Simulation summary

Within HSE06@PBE, LaKO₂ (space group R3̄m) is found to have a calculated band gap Eg of 5.4 eV.
In experiments on ZrTe3 (P21/m), the volume is 28.95 Å³/atom (293 K, diffraction). ZrTe3 (space group P21/m) was studied in r2SCAN, where its V/N equals 31 Å³/atom.
Within PBE+D3(BJ), a 2D slab of ZrHfSe₂Te₂ (space group P2/m) (thickness of 4 layers) is found to have a cleavage energy of 0.5 J/m².
BaNa₄P₂ (space group R3̄m) was studied in evGW0, where its calculated band gap Eg equals 2.1 eV.
scandium difluoride (space group P3̄m1) was studied in r²SCAN+rVV10, where its V/N equals 13 Å³/atom.
TiNbMoAl (space group F-43m) was studied in SevenNet-0 (machine-learned potential), where its bulk modulus equals 154 GPa.
antimony tribromide (space group R3̄) was studied in r²SCAN+rVV10, calibrated, where its ¹²¹Sb isomer shift equals -8.15 mm/s.
SnS:Na ([Na] = 10^18.25 cm⁻³, growth temperature 300 °C, anion share 1) was studied in HSE (33% exact exchange) defect energies in mass action, where its common logarithm of the number of holes per cubic centimeter equals 18.34 and its chemical-potential supersaturation equals -0.167 eV.